DFT results

- Rb3PbCl5 (space group Pnma): r2SCAN+rVV10 (remark: without LO-TO splitting) highest zone-center phonon 216 cm-1
- monoclinic LaLuNb2O8 (space group Cm, No. 8), +1% biaxial strain in the (001) plane: r2SCAN (remark: without LO-TO splitting) highest zone-center phonon 862 cm-1
- orthorhombic NaLiYb2F8 (space group Cmcm, No. 63): r2SCAN (remark: without LO-TO splitting) highest zone-center phonon 580 cm-1
- trigonal CsTlZn2P2 (space group P-3m1, No. 164): LDA (remark: without LO-TO splitting) highest zone-center phonon 345 cm-1
- ZrSn2Ga (space group I4/mmm): PBEsol (remark: without LO-TO splitting) highest zone-center phonon 160 cm-1
- orthorhombic SrAgGa (space group Imm2, No. 44): PBEsol (remark: without LO-TO splitting) highest zone-center phonon 160 cm-1
- monoclinic ZrTiBr8 (space group P2, No. 3), on the lattice of HfZrBr8: r2SCAN+D3(BJ) (remark: without LO-TO splitting) highest zone-center phonon 339 cm-1
- cubic CdThF6 (space group Fm-3m, No. 225): r2SCAN+D3(BJ) (remark: without LO-TO splitting) highest zone-center phonon 594 cm-1
- wurtzite ZnO, -2% biaxial strain in the (10-10) plane: LDA (remark: without LO-TO splitting) highest zone-center phonon 557 cm-1 [lab value: ZnO (P63mc): highest zone-centre phonon = 552 cm⁻¹ (the silent B1 mode, at 10 K, by inelastic neutron scattering, on a single crystal)]
- ScIr2Ga2 (space group I4/mmm), on the lattice of LaIr2Ga2: PBEsol (remark: without LO-TO splitting) highest zone-center phonon 242 cm-1
- hexagonal Nb4Al3 (space group P6/mmm, No. 191): PET-MAD-S 1.6 (machine-learned potential) (remark: without LO-TO splitting) highest zone-center phonon 513 cm-1
- monoclinic V3Zn6Al2Ga (space group C2/m, No. 12): PET-OMAD-S (machine-learned potential) (remark: without LO-TO splitting) highest zone-center phonon 345 cm-1